crystal & symmetry & system & method & remark & result & measured \\
\hline
Gd$_3$Al$_2$ & No. 136 & - & r2SCAN & - & ΔE$_f$ -0.41 eV atom⁻¹ & - \\
rutile GeO$_2$ & - & (100) in-plane biaxial strain of +3% & PBEsol & - & calculated E$_g$^dir 1.186 eV & unstrained GeO2 (rutile, P42/mnm): band gap 4.68 eV (10 K, optical absorption) \\
FeCo3 & Pmmm & (110) surface, 6.0 Å film & PBEsol & - & surface energy σ 2.50 J m-2 & - \\
LiBrO$_3$·H$_2$O & No. 1 & - & vdW-DF3-opt2 & - & crystallographic density D$_x$ 2.76 g/cc & - \\
Rb2ReI6 & Fm-3m & - & r2SCAN & - & r2SCAN saturation magnetization μ_0M_s 0.00 T & - \\
Li$_4$SbBr & No. 88 & - & r2SCAN+rVV10 & - & net magnetization 0.00 μB per atom & - \\
Sc2NiSi & P21/m & - & PBE & - & crystallographic density D$_x$ 4.16 g/cc; formation energy with respect to competing phases 33 meV/atom; E$_{coh}$ per atom 5.08 eV atom⁻¹; N(E$_F$) 0.30 per eV per atom & - \\
MoRuRhAl & P4mm & - & PET-OMat-S (machine-learned potential) & - & cell volume per atom 14.2 Å^3/atom & - \\
SrPtSi & F-43m & - & r2SCAN & - & crystallographic density D$_x$ 7.15 g/cc; formation energy with respect to competing phases 822 meV/atom; E$_{coh}$ per atom 4.32 eV atom⁻¹; N(E$_F$) 1.30 per eV per atom & - \\
BaRhSi & No. 129 & - & optB86b-vdW & - & exfoliation energy 38.0 meV/Å^2 & - \\
TaMoC2 & P-3m1 & on the lattice of TaNbC2 & LDA & - & lowest Γ-point phonon frequency excluding acoustic modes (imaginary reported as negative) 131.0 cm⁻¹ & - \\
BiGaSb$_2$Te$_6$ & No. 160 & - & vdW-DF-cx & - & DOS within ~0.2 eV of E$_F$ 0.173 states/eV per atom & - \\
Mg2Zn2Ta2O9 & P-3 & no spin & r2SCAN+rVV10 & - & cell volume per atom 10.8 Å^3/atom & - \\
ordered InSe$_{0.5}$S$_{0.5}$ & No. 160 & 2D sheet, thickness of 2 layers & PET-OMat-S+D3(BJ) (machine-learned potential) & - & cleavage energy 0.31 J m-2 & - \\
TaAs$_2$ & No. 139 & - & MACE-MPA-0 (machine-learned potential) & - & ΔE$_f$ -0.24 eV atom⁻¹ & - \\
Au2Bi & Fd-3m & - & PBEsol & without LO-TO splitting & highest optical phonon frequency at Γ 189 cm⁻¹ & - \\
Sr2PI & R-3m & - & DD-RSH-CAM with spin-orbit coupling & - & calculated VBM–CBM gap 2.84 eV & - \\
Ba2NbN3 & C2/c & - & r2SCAN+rVV10 & - & crystallographic density D$_x$ 5.71 g/cc; formation energy with respect to competing phases -113 meV/atom; E$_{coh}$ per atom 5.58 eV atom⁻¹ & - \\
Na$_3$SrNiGe & No. 164 & - & r2SCAN, from the optical spectrum & - & ω$_p$,intra 3.70 eV & - \\
Cu$_4$Au$_2$O$_7$ & No. 5 & - & r2SCAN & - & site magnetic moment (max.) 0.58 μB & - \\
antifluorite Li$_2$Te & - & - & optB88-vdW & - & lowest Γ-point phonon frequency excluding acoustic modes (imaginary reported as negative) 259.7 cm⁻¹ & - \\
Na$_3$Ag$_2$ & No. 123 & - & LDA & - & calculated VBM–CBM gap 0.00 eV & - \\
Tl$_3$PbF$_5$ & No. 129 & - & r2SCAN+rVV10 & - & crystallographic density D$_x$ 8.26 g/cc; formation energy with respect to competing phases 45 meV/atom; E$_{coh}$ per atom 3.70 eV atom⁻¹ & - \\
CsLi2BaCl5 & P4/mmm & - & r2SCAN & - & ε$_{inf}$ 2.75 & - \\